Simulation summary

Q: What does r2SCAN+rVV10 give for OsTl3Br2Cl6 (C2/m, #12)?
A: The sizes of spin moments (with spin-orbit coupling, Os) is 1.35 μB.

Q: What does HSE06 give for ZnCdTe2 (Pmm2, #25) (-1% equibiaxial strain in (001))?
A: The volume is 31.8 Å³ per atom.

In the lab, Pd3Hf (P63/mmc) shows a formation enthalpy of -354 kJ/mol, or -0.917 eV per atom.
Task: estimate the PBE0 result for D024 Pd3Hf.
Answer: energy of formation -1.03 eV per atom

Task: estimate the r2SCAN result for RhCoTa2 (P4/mmm, #123).
Answer: mean Bader basin volume (Ta) 14.2 Å³, mean Bader basin volume (Co) 13.9 Å³ and mean Bader basin volume (Rh) 17.7 Å³

Q: What does r2SCAN give for Ru2ZnO5 (P63/mmc, #194)?
A: The density is 6.08 g/cm³, the energy above competing phases is 283 meV/atom, the cohesive energy is 4.55 eV/atom and the states at Fermi level is 0.55 per eV per atom.

Task: estimate the HSE06 result for a Zn vacancy in ZnTbCsSe3 (Cmcm, #63) (remark: 4f levels left out).
Answer: transition level above valence band (+2/0) 0.33 eV, transition level below conduction band (+2/0) 2.65 eV, transition level above valence band (0/-2) 0.98 eV and transition level below conduction band (0/-2) 2.01 eV

Q: What does r2SCAN give for Al3Ir2NiZr2Sc (Amm2, #38)?
A: The elastic constant (C11) is 177 GPa, the elastic constant (C12) is 135 GPa, the elastic constant (C13) is 152 GPa, the elastic constant (C22) is 225 GPa, the elastic constant (C23) is 99.9 GPa and the elastic constant (C33) is 226 GPa.

Task: estimate the r2SCAN result for Ga3Np (Pm-3m, #221).
Answer: energy of formation -0.43 eV per atom

Task: estimate the r2SCAN+U+rVV10 result for MnTl2RbCl5 (I4/mcm, #140).
Answer: nearest neighbours (Mn–Cl) 2.36 Å, nearest neighbours (Tl–Cl) 3.13 Å and nearest neighbours (Rb–Cl) 3.44 Å

Task: estimate the r2SCAN result for Cu2Ni2Ca3P4 (P-3m1, #164).
Answer: energy of formation -0.92 eV per atom

Task: estimate the r2SCAN result for Al2YbGe2 (P-3m1, #164).
Answer: mean interband ε2 from 800 to 2500 nm 10

Task: estimate the r2SCAN result for Ag4TeF10 (I4/m, #87).
Answer: states at the Fermi level 0.34 per eV per atom